First-principles data

When Ba₂Ca₂Bi₂S (No. 139) is calculated with r2SCAN+rVV10 shifted to the HSE06 gap, the n_∞ is 3.06, the electronic contribution to the dielectric constant is 9.35, the optical constant n at 589 nm is 3.93, the long-wavelength birefringence is 0.184, the birefringence value (Δn) at λ = 589 nm is 0.162 and the photon energy at which the direct absorption coefficient reaches 1 μm⁻¹ is 1.02 eV.

When BeHgZn₂Se₄ (No. 160) is calculated with r²SCAN, the effective mass of electrons is 0.11 m_e.

When LiAsO₂ (No. 11) is calculated with HSE06+D3, the average As-site bond length (3 nearest neighbors) is 1.813 Å.

We ran r²SCAN on Mn₅Co₆Ge (No. 71) (uniaxial strain ε = +1% along [001]) and found that its magnetic moment per atom is 1.75 μB per atom.

When conduction-band electrons in NbP₂ (No. 12) is calculated with HSE06 with spin–orbit coupling, the Seebeck coefficient S at T = 300 K and doping concentration 1e+18 cm⁻³ is 24 uV/K, the Seebeck coefficient S at T = 300 K and doping concentration 1e+19 cm⁻³ is 20 uV/K, the Seebeck coefficient S at T = 300 K and doping concentration 1e+20 cm⁻³ is -31 uV/K and the Seebeck coefficient S at T = 300 K and doping concentration 1e+21 cm⁻³ is -22 uV/K.

We ran r2SCAN+rVV10 on La₅Sn₂Se₂ (No. 64) and found that its La 5d projected DOS at the Fermi level (states/eV per La atom) is 0.92, its La 4f projected DOS at the Fermi level (states/eV per La atom) is 0.093, its Sn 5s projected DOS at the Fermi level (states/eV per Sn atom) is 0.011, its Sn 5p projected DOS at the Fermi level (states/eV per Sn atom) is 0.15 and its Se 4p projected DOS at the Fermi level (states/eV per Se atom) is 0.053.

We ran r2SCAN with HSE06 band edges on interstitial Ti in PbTiO3 (C2/c) (in the growth that favours it most) (remark: further charges may be stable) and found that its E_form at the VBM (q = +4) is -6.05 eV and its E_form at the VBM (q = +3) is -3.56 eV.

When RbBa₂P₅O₁₅ (No. 7) is calculated with HSE, the calculated bandgap is 7.11 eV.

When Sr₂MnN₃ (No. 64) (600 K) is calculated with r²SCAN, the wavenumber below which modes carry 50% of the heat in a polycrystal with 100 nm grains is 68 cm^-1 and the wavenumber below which modes carry 90% of the heat in a polycrystal with 100 nm grains is 671 cm^-1.

We ran r2SCAN with spin–orbit coupling on p-type conduction in Rb₂PO₃F (No. 62) (remark: The holes are so heavy that they may hop rather than move in bands, which the calculation assumes) and found that its maximum PF/τ at 300 K is 7.8 ×10¹⁰ W/(m K² s), its maximum PF/τ at 600 K is 8.1 ×10¹⁰ W/(m K² s) and its maximum PF/τ at 900 K is 6.7 ×10¹⁰ W/(m K² s).

We ran r²SCAN on La2PtP2 (P63/mmc) and found that its elastic shear modulus is 44.8 GPa, its elastic modulus (E) is 117 GPa, its Poisson's ratio is 0.31, its crystallographic density D_x is 7.45 g/cm³, its bulk modulus of elasticity is 101 GPa and its universal elastic anisotropy index is 0.10.

We ran r2SCAN+rVV10 on cubic YMg(100) on a tetragonal CaMoO₄(001) substrate and found that its smallest cross-interface atomic separation is 2.17 Å and its interfacial dipole shift is -0.94 eV.

When KLaTe₂ (No. 166) is calculated with r2SCAN+rVV10, the formation energy relative to the convex hull is 0.0 meV per atom, the cohesion energy is 4.28 eV/atom, the crystallographic density D_x is 4.69 g/cm³ and the formation energy with SOC is -1.739 eV/atom.

We ran HSE06 with spin–orbit coupling on Au2P3 (C2/m) and found that its conductivity-to-relaxation-time ratio (undoped, most conductive direction, 300 K) is 7.0 ×10¹⁸ per Ω m s, its conductivity-to-relaxation-time ratio (undoped, most conductive direction, 600 K) is 11 ×10¹⁸ per Ω m s, its conductivity-to-relaxation-time ratio (undoped, most conductive direction, 900 K) is 16 ×10¹⁸ per Ω m s, its undoped electrical conductivity normalised by relaxation time τ (second principal axis, 300 K) is 1.9 ×10¹⁸ per Ω m s, its undoped electrical conductivity normalised by relaxation time τ (second principal axis, 600 K) is 3.2 ×10¹⁸ per Ω m s and its undoped electrical conductivity normalised by relaxation time τ (second principal axis, 900 K) is 4.9 ×10¹⁸ per Ω m s.

When C₁₈H₁₆N₄O (No. 15) is calculated with r2SCAN+rVV10, the effective mass of holes at an angle of 20° to [101̄] is 1.4 m_e, the effective mass of holes at an angle of 28° to [101] is 10 m_e and the hole effective mass along [010] is 26 m_e.

When NiPt₃ (No. 47) is calculated with r²SCAN, the plasma energy is 6.50 eV, the r.m.s. Fermi speed is 4.80 ×10⁵ m/s, the product of resistivity and mean free path is 6.46 ×10⁻¹⁶ Ω m², the minimum plasma frequency is 5.92 eV, the ħω_p (max) is 7.12 eV and the resistivity–mean free path product along the best axis is 5.67 ×10⁻¹⁶ Ω m².

We ran r2SCAN+rVV10 on C₁₄H₈Br₂ (No. 4) and found that its effective mass of electrons is 5.90 m_e.

We ran r²SCAN on BaGeO2 (P-1) and found that its crystallographic density D_x is 5.44 g/cm³, its formation energy ΔE_cp relative to the most competing phases is 78 meV per atom and its cohesion energy is 5.20 eV/atom.

We ran r²SCAN on MnCoAl₅ (No. 63) and found that its elastic shear modulus is 79 GPa and its elastic modulus (E) is 193 GPa.

We ran r²SCAN on LaZnGa₂Al (No. 119) and found that its elastic tensor component C11 is 139 GPa, its elastic tensor component C12 is 37.6 GPa, its elastic tensor component C13 is 55.6 GPa, its elastic tensor component C33 is 136 GPa, its elastic tensor component C44 is 44.9 GPa and its elastic tensor component C66 is 53.2 GPa.

When Nb3As (P42/n) is measured, the volume is 17.22 Å³/atom (diffraction). We ran MACE-MPA-0 (machine-learned potential) on Nb₃As (No. 223) and found that its volume is 17.2 Å^3/atom.

When ZnPb4SSe4 (I4/m) is calculated with r²SCAN, the directional harmonic mean hole mass ⟨1/m_h*⟩⁻¹ is 0.268 m_e.

When AgBi₂S₃Cl (No. 11) is calculated with r²SCAN, the electronic contribution to the dielectric constant is 10.4, the RI is 3.22, the n_max − n_min is 0.553, the below-gap reflectance is 0.277, the electronic polarisability is 30.0 Å³ per formula unit and the highest infrared-active longitudinal optical mode frequency is 307 cm^-1.

We ran r2SCAN+rVV10 on C15H9BrCl2O (P-1) and found that its electric field gradient V_zz at O is -17.2 ×10²¹ V/m², its asymmetry parameter η of the O EFG tensor is 0.13, its absolute value of the nuclear quadrupole coupling constant of oxygen is 10.7 MHz, its maximum oxygen nuclear quadrupole resonance (NQR) frequency is 3.19 MHz, its electric field gradient V_zz at Br is 74.3 ×10²¹ V/m² and its asymmetry parameter η of the Br EFG tensor is 0.12.